Formula & Space group & System & measured & Functional & Cell volume per atom [Å³/atom] \\
\hline
Zr5Sb3 & P63/mcm & treated as non-magnetic & - & r2SCAN & 23 \\
hexagonal Li3P & - & - & volume = 14.63 Å³/atom (167 K, diffraction) & RPBE & 15 \\
O3-NaRhO2 & - & (0001) plane strained biaxially by +1% & unstrained NaRhO2 (R-3m): volume = 10.75 Å³/atom (diffraction) & PET-MAD-S 1.6 (machine-learned potential) & 11 \\
InYNAs & P3m1 & - & - & LDA & 22 \\
Li5O2Cl & Imm2 & - & - & r2SCAN & 11 \\
Y3PS3 & Pm-3m & - & - & r2SCAN & 24 \\
NaMgGe & P4/nmm & - & - & PET-OMat-S (machine-learned potential) & 24 \\
Ba2CuRhN2 & C2/c & - & - & r2SCAN & 23 \\
W3Nb & Pm-3m & - & - & revPBE & 17 \\
rock salt PbSe & Fm-3m & under uniaxial strain of -2% in the [111] direction & unstrained PbSe (Fm-3m): volume = 28.71 Å³/atom (diffraction) & LDA & 27 \\
Nb2Sn & Cmcm & - & - & r2SCAN & 19 \\
Tb2HfN2S2 & Cmce & - & - & r2SCAN & 18 \\
IrGeP & Pmn21 & - & - & r2SCAN+rVV10 & 16 \\
RbLi2I3 & Immm & - & - & MACE-MPA-0 (machine-learned potential) & 37 \\
rorisite (CaFCl) & - & under 2 GPa & CaFCl (P4/nmm) at ambient pressure: volume = 17.23 Å³/atom (diffraction) & PET-OMAD-S+D3(BJ) (machine-learned potential) & 16 \\
Mn3F8 & P21/c & - & - & r2SCAN+U+rVV10 & 13 \\